formula  space group  case  method  V/N [Å³ per atom]  experiment
Rb2SnF6  P-3m1  -  r2SCAN  16.8  -
L10 MnNi  -  -  r2SCAN  12.0  volume 11.89 Å³/atom (diffraction)
RuCo5  Cmmm  -  r2SCAN+rVV10  11.4  -
monoclinic F8Pd2Sc  No. 12  -  r2SCAN  13.4  -
Tl3VSe3S  R3m  -  HSE06  29.8  -
tetragonal Al3Co2Ni  No. 123  -  HISS  11.2  -
cubic Ba2InNbO6 (barium indium niobate)  No. 225  -  r2SCAN  14.3  -
rock-salt niobium carbide  No. 225  -  rMS-RPBEl  11.2  volume 11.16 Å³/atom (diffraction)
tetragonal Nb5Si3 (pentaniobium trisilicide)  No. 140  -  PET-MAD (a learned potential that was trained on r2SCAN), at its own relaxed structure and not DFT's  16.1  volume 16.03 Å³/atom (diffraction)
tetragonal AgEuFS  No. 129  -  BEEF-vdW  19.4  -
trigonal AgH6IrK2  No. 164  -  LDA+SOC  14.0  -
rhombohedral C7Si6Ti  No. 160  -  PET-OMAD-S (machine-learned potential)  10.7  -
monoclinic BiSn3Te6  No. 11  -  r2SCAN+rVV10  34.1  -
orthorhombic B6V5  No. 65  -  r2SCAN  8.6  -
tetragonal In8Mg4Pd3  No. 115  -  r2SCAN  21.6  -
orthorhombic Al7InN2P6  No. 25  +1.2% uniaxial strain parallel to [010]  r2SCAN  18.2  -